monoclinic Rb₃Ca₂TaO₆ (C2/m); an estimate of Ce³⁺'s light (r²SCAN+U ΔSCF and a learned potential's force constants); estimated Ce³⁺ Stokes shift: 0.35 eV; estimated bandwidth of each component of the Ce³⁺ emission doublet at room temperature: 251 meV
triclinic CaZn₂(PO₄)₂ (calcium zinc phosphate) (P1̄); an estimate of Ce³⁺'s light (r²SCAN+U ΔSCF and a learned potential's force constants); estimated Ce³⁺ Stokes shift: 0.25 eV; estimated bandwidth of each component of the Ce³⁺ emission doublet at room temperature: 201 meV